AsBeGeP (I212121, #24), at 300 kelvin by r2SCAN → phononic part of the thermal conductivity for heat flow along the crystallographic a axis 47 W/mK, lattice thermal conductivity along the b axis 47 W/mK, lattice thermal conductivity along [001] 44 W/mK
F6Ga3O6RbSe2 (P63mc, #186) by HSE06 → high-frequency dielectric constant 2.49, index of refraction 1.58, refractive index anisotropy (Δn) 0.059, sub-bandgap reflectance 0.050, electronic polarizability volume 20.8 Å³ per formula unit
Ag2CaS4Si (Pmn21, #31), +3% equibiaxial strain in (001) by HSE06 → computed bandgap 2.89 eV
K2Hg2STeSe (Cm) by r2SCAN (remark: doubtful) → hole effective mass (harmonic mean over directions) 0.440 m₀
scandium selenide Sc6Se5 (C2/m, #12) by r2SCAN → density of electronic states at ε_F 0.56 per eV per atom
C15H17ClO (P21, #4) by r2SCAN+rVV10 → E_hull 156 meV per atom, cohesive energy per atom 4.81 eV/atom, density ρ 1.34 g/cm³
calcium magnesium indium sulfide CaMgIn4S8 (R3m, #160) by HSE06 with spin–orbit coupling → intrinsic a-axis thermopower at 900 K -760 μV/K, S_c (undoped, 900 K) -775 μV/K
Ag3AsSe3 (R3c, #161) by MACE-MPA-0 (machine-learned potential) → mean atomic volume 25.3 A^3/atom [experimental value: volume 23.06 Å³/atom (diffraction)]
K3NaSn3Se8 (P4/nbm) by r2SCAN+rVV10 → computed smallest same-k valence-to-conduction gap with SOC 1.76 eV
La3Pd2Sn4 intermetallic (C2/m, #12) by r2SCAN → elastic modulus c44 31.8 GPa, elastic modulus c55 21.2 GPa, elastic modulus c66 50.2 GPa, elastic modulus c15 -3.3 GPa, elastic modulus c25 5.8 GPa, elastic modulus c35 -11.5 GPa
barium silver oxide Ba2AgO3 (Immm, #71) by r2SCAN → computed bandgap 0.20 eV
RhPtBi2 (Pm) by r2SCAN → principal component of the electric field gradient at the rhodium site 3.44 ×10²¹ V/m², EFG asymmetry parameter η at the Rh site 0.86
K4ZnP2 (R-3m) by r2SCAN+rVV10 → distance between the nearest zinc and phosphorus atoms 2.19 angstrom, distance between the nearest potassium and phosphorus atoms 3.22 angstrom
rocksalt PbSe, Pb(i) defect, growth conditions most conducive to defect formation by r2SCAN+rVV10 with HSE06 band edges (remark: further charges may be stable) → E_form (E_F at midgap) 1.90 eV
InGaSe3 (C2/m), sheet, 2 layers by HSE03 → surface ionization energy 6.51 eV
I4NaTe (I-4m2, #119) by r2SCAN+rVV10 → magnetic moment 0.00 μB per atom
Fe2Co3Cu3 intermetallic (P-4m2, #115), -2% uniaxial deformation along [110] by PBEsol → lattice parameter a 3.516 angstrom, unit-cell parameter c 7.030 angstrom, density ρ 9.155 g/cm³, average distance from each atom to its closest neighbor 2.461 angstrom, distance from iron to the closest atom in its first coordination shell 2.458 angstrom, largest Fe–ligand distance in the first coordination shell 2.514 angstrom
MnFePtAl intermetallic (F-43m, #216) by HSE06 → formation enthalpy -0.43 eV/atom
copper iron aluminum telluride CuFe4AlTe8 (P-42m, #111) by HSE06 (remark: not the ground state) → computed bandgap 0.00 eV
indium gallium oxide In2Ga4O9 (P-3c1, #165) by r2SCAN (remark: without LO-TO splitting) → highest optical phonon frequency at Γ 678 cm⁻¹
Ca3HLiSb2 (Pnma, #62) by r2SCAN → average net Bader charge per Li atom 0.84 e, average net Bader charge per Ca atom 1.42 e, average net Bader charge per Sb atom -2.14 e, average net Bader charge per H atom -0.82 e
Sr2AuIn2 intermetallic (Amm2, #38) by r2SCAN → density of electronic states at ε_F 0.45 per eV per atom
magnesium cadmium selenide MgCd3Se4 (P-43m, #215) by r2SCAN → formation enthalpy -0.94 eV/atom
YTaN2 (Pnma), (011) surface by r2SCAN → E_surf 1.92 J m⁻²
Pd2InAl intermetallic (P4/mmm, #123) by N12 → lowest zone-centre optic mode frequency (negative when imaginary) 84.98 cm⁻¹
strontium bismuth oxide SrBi2O6 (P-31m, #162) by r2SCAN+D3 → computed bandgap 1.80 eV [experimental value: optical gap 2.0 eV (diffuse reflectance)]
magnesium zirconium nitride MgZr4N5 (I4/m, #87) by r2SCAN, from the optical spectrum → ħω_p (Drude) 5.86 eV
FPtS4 (P-1, #2) by r2SCAN+rVV10 → elastic modulus c24 -5.8 GPa, elastic modulus c25 2.9 GPa, elastic modulus c26 -3.7 GPa, elastic modulus c34 -0.8 GPa, elastic modulus c35 -2.9 GPa, elastic modulus c36 0.3 GPa
NbAu intermetallic (P4/mmm, #123) by LDA → DOS near E_F (about ±0.2 eV) 0.900 states/eV per atom, mean magnitude of the group velocity on the Fermi surface 5.322 10⁵ m/s
Al3BC3 (Pnma, #62) by r2SCAN → mean atomic volume 11.4 A^3/atom
K2Ag2SnSe4 (P2/c) by r2SCAN+rVV10 → mean atomic volume 27.5 A^3/atom [experimental value: volume 27.74 Å³/atom (diffraction)]
O3SZn4 (I-42m, #121), free carriers (electrons) by HSE06 with spin–orbit coupling → highest power factor normalised by the relaxation time at 300 K 1.9 ×10¹⁰ W/(m K² s), highest power factor normalised by the relaxation time at 600 K 5.3 ×10¹⁰ W/(m K² s), highest power factor normalised by the relaxation time at 900 K 9.6 ×10¹⁰ W/(m K² s)